* vanadium nickel ruthenium silicide V2NiRu7Si6 in Fmm2, -2.25% (001) biaxial strain: MACE-MPA-0 (machine-learned potential) volume 12.5 Å³ per atom
* intermetallic La3Pd4Ag2 in C2/m: DFT-r2SCAN volume 23.0 Å³ per atom
* CuSb2F12 in P-1: r²SCAN+rVV10 volume 12.7 Å³ per atom
* strontium terbium copper selenide SrTbCuSe3 in Cmcm: DFT-r2SCAN volume 24.6 Å³ per atom
* TlBeGaBr4 in P21/m: r²SCAN+rVV10 volume 28.4 Å³ per atom
* Ca3Bi2Sb in P63/mcm: r²SCAN+rVV10 volume 33.5 Å³ per atom
* strontium gallium bismuth arsenide Sr2GaBiAs in P2_1/m: r²SCAN+rVV10 volume 31.9 Å³ per atom
* lanthanum titanium trioxide (LaTiO3) in R-3c: r²SCAN+U volume 12.5 Å³ per atom [expt.: LaTiO3 (Pm-3m): volume 12.05 Å³/atom (diffraction)]
* D0a MoNi3: DFT (LDA) volume 11.1 Å³ per atom [expt.: volume 11.90 Å³/atom (diffraction)]
* scandium zinc tin oxide Sc2ZnSnO6 in R3, uniaxial strain ε = +2% along [0001]: DFT-r2SCAN volume 11.7 Å³ per atom
* Al2 Ga3 In1 Li2 Mg2 Te8 in P2_1: r²SCAN+rVV10 volume 30.6 Å³ per atom
* Al2 S1 Se2 in Cc: DFT-r2SCAN volume 24.4 Å³ per atom
* GaAl2As3 in C222: GFN1-xTB (tight binding) volume 22.4 Å³ per atom
* intermetallic SrPd4Ag in F-43m: DFT-PBEsol volume 17.9 Å³ per atom
* lithium zirconium selenide LiZrSe2 in P-3m1, uniaxial strain ε = -1.5% along [0001]: DFT-HSE06 volume 19.7 Å³ per atom
* cobalt aluminum indium germanide Co4AlIn2Ge in Pmmm, +1.5% (001) biaxial strain: CHGNet 0.3.0 (machine-learned potential) volume 13.8 Å³ per atom